compound & space group & theory & remark & result & lab value \\
\hline
Sr$_2$Bi$_2$O$_2$Se$_3$ & C2/m, No. 12 & r²SCAN + spin-orbit coupling & - & band gap E$_g$ including spin-orbit coupling (r2SCAN) 1.03 eV & - \\
Sc$_6$GeC$_2$S$_3$ & C2/m, No. 12 & DFT-r2SCAN & - & 11 component of the elastic stiffness tensor in Voigt notation 200 GPa; 12 component of the elastic stiffness tensor in Voigt notation 47.1 GPa; 13 component of the elastic stiffness tensor in Voigt notation 61.6 GPa; 22 component of the elastic stiffness tensor in Voigt notation 211 GPa; 23 component of the elastic stiffness tensor in Voigt notation 78.1 GPa; 33 component of the elastic stiffness tensor in Voigt notation 197 GPa & - \\
TiSi$_3$C$_4$ & Amm2, No. 38 & DFT-r2SCAN & doubtful & electron effective mass 0.56 m_0 & - \\
BaReH$_9$ & P6$_3$/mmc, No. 194 & DFT-r2SCAN & - & band-gap shift per unit pressure -38.9 meV/GPa; computed volume deformation potential of the band gap a$_V$ 1.30 eV; computed logarithmic volume derivative of the minimum direct bandgap 1.30 eV; K 33.5 GPa & bulk modulus = 23.9 GPa (powder, X-ray diffraction in a diamond anvil cell to 33 GPa) \\